DFT results

Calculations on RhFeF (P2/m) with HSE06 hybrid DFT yield a calculated energy gap of 0.0 eV.
Calculations on B1 zinc telluride with AM05 (remark: without LO-TO splitting) yield a highest optical phonon frequency at Γ of 97 1/cm. When ZnTe (F-43m) is measured, the highest zone-centre phonon is 176.8 cm⁻¹ (inelastic neutron scattering at room temperature).
With r2SCAN meta-GGA, we obtain for a (20-21) slab of AlZr2N MAX phase a surface energy per unit area of 1.7 J/m^2.
With HSE06 hybrid DFT, we obtain for a (10-11) slab of neodymium iron borate (R32) (terminated by O over O and B, from the bulk band edges) (remark: 4f levels left out) a surface ionization potential (IP) of 7.7 eV.
With r2SCAN meta-GGA, we obtain for HoLiSe2 (R-3m) a V_zz(Li) of 0.007 ×10²¹ V/m², a (V_xx − V_yy)/V_zz at the Li site of 0.00, a magnitude of C_Q(Li) of 0.0070 MHz, a frequency of the uppermost Li NQR line of 0.0035 MHz, a V_zz(Se) of -0.34 ×10²¹ V/m² and a (V_xx − V_yy)/V_zz at the Se site of 0.00.
With r2SCAN + SOC, we obtain for p-type carriers in ZrP2S6 (P4_2/m) a Seebeck coefficient (1e+18 cm⁻³ doping, 600 K) of 686 uV/K, a Seebeck coefficient (1e+19 cm⁻³ doping, 600 K) of 487 uV/K, a Seebeck coefficient (1e+20 cm⁻³ doping, 600 K) of 289 uV/K and a Seebeck coefficient (1e+21 cm⁻³ doping, 600 K) of 100 uV/K.
With r2SCAN+rVV10, we obtain for NiTaCu2Te4 (Fmm2) a net spin moment of 0.1 μB per atom.
With r2SCAN meta-GGA, we obtain for ZnCu2O3 (Pmmn) (at 300 K) an a-axis lattice thermal conductivity of 14 W/(m·K), a b-direction phonon thermal conductivity k_ph of 12 W/(m·K) and a lattice thermal conductivity along the c axis of 6.6 W/(m·K).
With r2SCAN meta-GGA, we obtain for In3Sc2B2N7 (I4mm) an electronic density of states near the Fermi level (within about 0.4 eV) of 0.276 states/eV per atom.
Calculations on RbAlF4 (I4/mcm) with r2SCAN meta-GGA yield a nearest-neighbour Al–F distance of 1.75 Å and a nearest-neighbour Rb–F distance of 2.70 Å.
Calculations on a S-on-Se substitution in GaLa5Se4 (I4/m) (1 in 12) with r2SCAN meta-GGA yield a unit-cell parameter a of 9.733 Å, a lattice constant c of 6.125 Å, a doped-site bond distance d_avg, averaged over the 6 nearest neighbours of 3.020 Å and a change in average atomic volume of -0.690 %.
Calculations on amorphous In0.18Ge0.28Se0.54 with r2SCAN+rVV10 (remark: a learned potential made the glass; this method failed its lab check; its conductivities tend to be low) yield an Allen-Feldman thermal conductivity at 100 K of 0.179 W/(m·K), an Allen-Feldman thermal conductivity at 150 K of 0.194 W/(m·K), an Allen-Feldman thermal conductivity at 200 K of 0.200 W/(m·K), an Allen-Feldman thermal conductivity at 250 K of 0.202 W/(m·K), an Allen-Feldman thermal conductivity at 400 K of 0.206 W/(m·K) and an Allen-Feldman thermal conductivity at 500 K of 0.207 W/(m·K).